{"formula": "orthorhombic Na2LiBr3", "sg": "Immm", "xc": "r2SCAN+rVV10 shifted to the HSE06 gap", "RI (long-wavelength limit)": 1.73, "electronic dielectric constant": 2.99, "refractive index at a wavelength of 589 nm": 1.76, "static electronic birefringence": 0.001, "Δn at 589 nm": 0.001, "Abbe number Vd": 37}
{"formula": "P21/c Pb2O3(10-1) on Fm-3m Mg2Sn(110)", "xc": "r2SCAN+rVV10 with HSE06 band edges", "valence band offset (Pb2O3 relative to Mg2Sn) [eV]": -1.99, "conduction band offset (Pb2O3 relative to Mg2Sn) [eV]": -0.04}
{"formula": "L12 TiPd3", "sg": "Pm-3m", "xc": "HSE06 hybrid DFT", "cell volume per atom [Å³ per atom]": 14.7, "experimental value": "volume 13.94 Å³/atom (diffraction)"}
{"formula": "TiMo2Si6", "sg": "C222", "xc": "r2SCAN meta-GGA", "resistivity–mean free path product along the worst axis [×10⁻¹⁶ Ω m²]": 37.8}